Cu1 In2 (space group Fm-3m, #225)
functional: r2SCAN
remark: metallic, and in good metals electrons carry most of the heat
κel at 300 K from the Wiedemann–Franz relation: 150 W/m·K
B/G ratio: 2.09
longitudinal sound velocity vL: 3.84 km/s
vt: 2.08 km/s
Debye velocity: 2.32 km/s
characteristic Debye temperature Θ: 251 K
minimum lattice thermal conductivity: 0.59 W/m·K

B6 Ru1 Tm2 (space group Pbam, #55)
functional: r2SCAN
DOS(EF): 0.085 per eV per atom

barium trisulfide (BaS3) (space group P2_12_12, #18), (0 1 0)-oriented surface, terminated by half a layer of S, with S beneath, from the bulk band edges
functional: r2SCAN+rVV10
surface IP: 5.81 eV

Cd1 Ni3 (space group P6_3/mmc, #194)
functional: MACE-MPA-0 (machine-learned potential)
cell volume per atom: 13.1 Å3/atom

ordered Hg0.4Cd0.4Zn0.2Se (space group I-4m2, #119), (1 0 0)-oriented surface, Hg2Cd2ZnSe5-terminated, with Hg2Cd2ZnSe5 beneath, from the bulk band edges
functional: HSE06
surface EA: 5.16 eV

Cl1 O3 Sm1 Ti1 (space group C2/m, #12)
functional: r2SCAN
elastic stiffness constant C11: 184 GPa
elastic stiffness constant C12: 75.6 GPa
elastic stiffness constant C13: 69.2 GPa
elastic stiffness constant C22: 179 GPa
elastic stiffness constant C23: 54.8 GPa
elastic stiffness constant C33: 124 GPa

Ca1 Mg3 Pd2 (space group P6/mmm, #191)
functional: r2SCAN
DOS(EF): 0.35 per eV per atom

C10H14N3O8P (space group P-1)
functional: r2SCAN+rVV10 shifted to the HSE06 gap
long-wavelength refractive index: 1.84
ion-clamped dielectric constant: 3.38
real part of the complex refractive index at 589 nm: 1.96
birefringence Δn at long wavelengths: 0.480
double refraction for 589 nm light: 0.626
Abbe's number: 6.7

F5 Ge1 Mn1 Na1 (space group C2/c, #15)
functional: r2SCAN+U
average QTAIM atomic volume of Na: 8.9 Å3
average QTAIM atomic volume of Mn: 10.2 Å3
average QTAIM atomic volume of Ge: 17.2 Å3
average QTAIM atomic volume of F: 16.7 Å3

Al1 Cd1 Ga1 S1 Se3 (space group P1, #1), +2% (001) biaxial strain
functional: SevenNet-0 (machine-learned potential)
cell volume per atom: 26.5 Å3/atom

FeSi-type ruthenium monosilicide
functional: PBEsol
minimum optical phonon frequency ω_min at the Γ point (imaginary modes negative): 163.5 cm-1

cobalt(IV) oxide (CoO2) (space group Pnnm, #58)
functional: HSE06
calculated smallest direct band-gap energy Eg,dir: 0.62 eV

Co1 O6 Pb2 Te1 (space group R-3, #148), +2.4% [0001] uniaxial strain
functional: HSE06
cell volume per atom: 13.0 Å3/atom
experimental value: unstrained Co1 O6 Pb2 Te1 (Fm-3m): volume = 12.82 Å³/atom (diffraction)

Cu1 O8 W2 Yb1 (space group P2/c, #13)
functional: r2SCAN+U
cell volume per atom: 12.2 Å3/atom
experimental value: volume = 12.07 Å³/atom (diffraction)

lithium formate monohydrate (CH3LiO3) (space group Pna2_1, #33)
functional: r2SCAN+rVV10
averaged Li self-IFC: 88 N/m
averaged H self-IFC: 237 N/m
averaged C self-IFC: 933 N/m
averaged O self-IFC: 465 N/m

C13H10O5 (space group P-1, #2)
functional: r2SCAN+rVV10
electron effective mass m* along a direction tilted 12° from the reciprocal axis b*: 9.8 m_0
effective electron mass at 12° to the a direction: 24 m_0

ferroelectric lithium metatantalate (space group R3c, #161), As at an interstitial site (As_i)
functional: HSE06
transition level (+5/+3) above Ev: 2.69 eV
transition level (+5/+3) below Ec: 2.71 eV
transition level (+3/-1) above Ev: 4.32 eV
transition level (+3/-1) below Ec: 1.09 eV
transition level (-1/-3) above Ev: 4.50 eV
transition level (-1/-3) below Ec: 0.91 eV

Gd2 O6 Ti1 Zn1 (space group P2_1/c, #14)
functional: HSE06
calculated smallest direct band-gap energy Eg,dir: 4.80 eV
experimental value: band gap = 3.8 eV (powder, diffuse reflectance)

amorphous HfSiO4, Sb on Hf's site
functional: HSE06
remark: this method missed its lab check; a learned potential made the glass
SD of vertical charge transition level from E_VBM across defect sites (q: +1 → 0): 0.26 eV
SD of vertical charge transition level from E_VBM across defect sites (q: 0 → +1): 0.29 eV
SD of vertical charge transition level from E_VBM across defect sites (q: 0 → -1): 0.27 eV
SD of vertical charge transition level from E_VBM across defect sites (q: -1 → 0): 0.23 eV

Al4 Cu1 (space group R-3m, #166)
functional: PBEsol
bulk modulus K: 95 GPa

Br5 Ga1 Zr1 (space group C2/c, #15)
functional: r2SCAN+rVV10 shifted to the HSE06 gap
long-wavelength refractive index: 2.07
ion-clamped dielectric constant: 4.27
real part of the complex refractive index at 589 nm: 2.22
birefringence Δn at long wavelengths: 0.105
double refraction for 589 nm light: 0.186
threshold energy for direct absorption of 1 per micrometer: 2.70 eV

PdAs2 (space group Pa-3)
functional: r2SCAN
rms vibrational amplitude of palladium along a single axis at T = 0 K: 0.033 Å
rms vibrational amplitude of arsenic along a single axis at T = 0 K: 0.037 Å

Br2 I2 Ir1 (space group P-1, #2)
functional: r2SCAN+rVV10
crystallographic density Dx: 6.27 g/cm^3
formation energy with respect to competing phases: 14 meV atom⁻¹
energy of cohesion: 2.94 eV per atom

Cd2 Hg1 S3 (space group Cc, #9)
functional: r2SCAN+rVV10 and r2SCAN
elastic stiffness constant C44: 12.8 GPa
elastic stiffness constant C55: 13.0 GPa
elastic stiffness constant C66: 18.0 GPa
elastic stiffness constant C15: 7.1 GPa
elastic stiffness constant C25: -7.2 GPa
elastic stiffness constant C35: -0.2 GPa